caesium silver bismuth chloride double perovskite, (001) in-plane biaxial strain of -0.8% by r²SCAN+D3(BJ)-ATM -> theoretical band gap 2.12 eV [expt.: unstrained Cs2AgBiCl6 (Fm-3m): optical gap 2.61 eV (UV-vis absorption)]
hexagonal Al3 Co1 Hf2 in P6_3/mmc by DFT-r2SCAN -> real permittivity ε′ at 633 nm 6.4, ε2 at 633 nm 22
C13H10N4Te5 in C2, +1.5% biaxial strain in the (010) plane, other dimensions held by HSE06+D3 -> theoretical band gap 1.98 eV
cubic ordered In0.875Ga0.125P in F-43m, (110) surface plane by r²SCAN+rVV10 -> E_vac − E_CBM (semilocal DFT) 4.39 eV, surface ionisation potential from a semi-local functional 5.41 eV